When a S atom occupying an O lattice site (S_O) in samarium iodate (Sm(IO3)3) (space group P2_1/c) (4e site (0.36, 0.66, 0.05)) is calculated with hybrid DFT (HSE06) (remark: 4f levels left out), the transition level above valence band (+1/0) is 2.26 eV and the transition level below conduction band (+1/0) is 2.74 eV.

When mercury indium sulfide (HgIn2S4) (space group Fd-3m) is calculated with B3LYP, the calculated least direct gap is 1.58 eV. Experimentally, it has a smallest direct gap of 1.75 eV (optical reflection).

We ran DFT (r2SCAN) on Ni6AuZnN2 (space group Fm-3m) and found that its interband ε2 (3 eV) is 11 and its interband ε2 (5 eV) is 12.

When n-type carriers in AgAlSnS4 (space group Imma) is calculated with HSE06 with spin–orbit coupling, the highest power factor over relaxation time (with a coefficient of at least 100 microvolt per K, 300 K) is 1.9 ×10¹⁰ W/(m K² s), the highest power factor over relaxation time (with a coefficient of at least 100 microvolt per K, 600 K) is 5.1 ×10¹⁰ W/(m K² s) and the highest power factor over relaxation time (with a coefficient of at least 100 microvolt per K, 900 K) is 19 ×10¹⁰ W/(m K² s).

When BaPt2GeSi (space group P4/nmm) is calculated with DFT (r2SCAN), the field gradient Vzz (Ba) is 4.16 ×10²¹ V/m², the field gradient's asymmetry (Ba) is 0.00, the quadrupole coupling size (Ba) is 23.7 MHz, the highest NQR line (Ba) is 11.9 MHz, the field gradient Vzz (Ge) is -8.77 ×10²¹ V/m² and the field gradient's asymmetry (Ge) is 0.00.

We ran hybrid DFT (HSE06) on lanthanum fluoride sulfide (LaSF) (space group P-6m2) and found that its calculated band gap is 2.56 eV. Experimentally, LaSF (P4/nmm) has a band gap of 2.8 eV (optical absorption edge).

We ran DFT (r2SCAN) on Rh2CuTe (space group I4/mmm) and found that its nearest neighbours (Rh–Cu) is 2.72 Å and its nearest neighbours (Rh–Te) is 2.72 Å.

We ran DFT (r2SCAN) on Hf4C2SbS (space group P-6m2) and found that its resistivity times mean free path along worst axis is 60.4 ×10⁻¹⁶ Ω m².

When ScCo2As2 (space group P4/nmm) is calculated with r²SCAN with spin–orbit coupling, the spin magnetisation is 0.12 T.

We ran evGW@r²SCAN on In2Ga2B4AsP7 (space group P1) (P1 order with 17% unlike pairs) (remark: doubtful: a label or description may not fit the structure that was computed) and found that its calculated band gap is 1.03 eV.

When Sc3ZrO (space group Cm) is calculated with DFT (r2SCAN), the states at the Fermi level is 0.59 per eV per atom.

When NbMn3B2 (space group P6/mmm) is calculated with DFT (r2SCAN), the formation energy is -0.22 eV/atom.

We ran r²SCAN shifted to the HSE06 gap on KAsO2 (space group Pbcm) and found that its refractive index at 589 nm (along a) is 1.71, its refractive index at 589 nm (along b) is 1.84 and its refractive index at 589 nm (along c) is 1.82.

We ran HSE06 with spin–orbit coupling on holes in Cs3OCl (space group Pnma) (remark: The holes are so heavy that they may hop rather than move in bands, which the calculation assumes) and found that its highest power factor over relaxation time (300 K) is 9.5 ×10¹⁰ W/(m K² s), its highest power factor over relaxation time (600 K) is 11 ×10¹⁰ W/(m K² s) and its highest power factor over relaxation time (900 K) is 12 ×10¹⁰ W/(m K² s).

We ran DFT (r2SCAN) on ordered In0.2Ga0.4Al0.4 (space group P4/mbm) and found that its absorption of a small sphere in water (400 to 700 nm) is 2.3 μm²/μm³ and its absorption of a small sphere in water (700 to 1350 nm) is 0.75 μm²/μm³.

We ran hybrid DFT (HSE06) on interstitial W (W_i) in C-type scandium(III) oxide (remark: further charges may be stable) and found that its transition level above valence band (+6/+5) is 1.47 eV, its transition level below conduction band (+6/+5) is 4.25 eV, its transition level above valence band (+5/+4) is 1.81 eV, its transition level below conduction band (+5/+4) is 3.91 eV, its transition level above valence band (+4/+3) is 2.26 eV and its transition level below conduction band (+4/+3) is 3.45 eV.

We ran r²SCAN+rVV10 on Rb2AgSbCl6 (space group P2_1/c) and found that its energy above hull is 3 meV/atom, its cohesive energy is 3.08 eV/atom, its density is 3.56 g/cm³ and its formation energy with spin-orbit coupling is -1.527 eV/atom.

We ran DD-RSH-CAM on a Cd-site vacancy (V_Cd) in CdZn4Se4S (space group Imm2) (remark: further charges may be stable) and found that its transition level above valence band (+2/0) is 0.75 eV, its transition level below conduction band (+2/0) is 2.16 eV, its transition level above valence band (0/-2) is 1.12 eV and its transition level below conduction band (0/-2) is 1.79 eV.

When the (110) pyrite-type magnesium ditelluride surface (space group Pa-3) (outermost layer MgTe2 (out of Mg2Te2), subsurface Te, from the bulk band edges) is calculated with r²SCAN+rVV10, the surface electron affinity is 3.98 eV.

When a P-on-In antisite defect (P_In) in InAl2P3 (space group Cc) (growth conditions most conducive to defect formation) is calculated with r²SCAN with HSE06 band edges (remark: further charges may be stable), the formation energy with Fermi level in mid gap is 1.93 eV.

We ran DFT (r2SCAN) on Li2NpS3 (space group C2/m) and found that its hole mass (at 2° from the normal to the ab plane) is 8.2 m_e, its hole mass (at 2° from a) is 13 m_e and its hole mass (along b) is 18 m_e.

When Ag3Cu2F7 (space group I4/mmm) is calculated with DFT (r2SCAN), the elastic constant (C11) is 95.8 GPa, the elastic constant (C12) is 65.7 GPa, the elastic constant (C13) is 78.9 GPa, the elastic constant (C33) is 138 GPa, the elastic constant (C44) is 5.8 GPa and the elastic constant (C66) is 15.2 GPa.

We ran r²SCAN with spin–orbit coupling on n-type carriers in molybdenum sulfide selenide (MoSeS) (space group P-3m1) (remark: The undoped crystal's own electrons and holes change the coefficient by 10 μV/K or more up to 10¹⁹ per cm³ at 900 K, and the second set's often at heavier doping and lower temperature too. Those values hang on the gap, and on giving electrons and holes the same relaxation time. r2SCAN usually makes a gap too narrow. HSE06 gives these bands a gap of 1.29 eV) and found that its Seebeck coefficient at 600 K (doping 1e+18 per cm³) is -739 μV/K, its Seebeck coefficient at 600 K (doping 1e+19 per cm³) is -544 μV/K, its Seebeck coefficient at 600 K (doping 1e+20 per cm³) is -347 μV/K and its Seebeck coefficient at 600 K (doping 1e+21 per cm³) is -160 μV/K.

When Er on Ga's site in zinc-blende GaAs (space group F-43m) (in the growth that favours it most) is calculated with r²SCAN with HSE06 band edges, the formation energy with Fermi level at valence band top (charge +2) is 2.99 eV, the formation energy with Fermi level at valence band top (charge +1) is 2.38 eV and the formation energy with Fermi level at valence band top (charge 0) is 2.25 eV.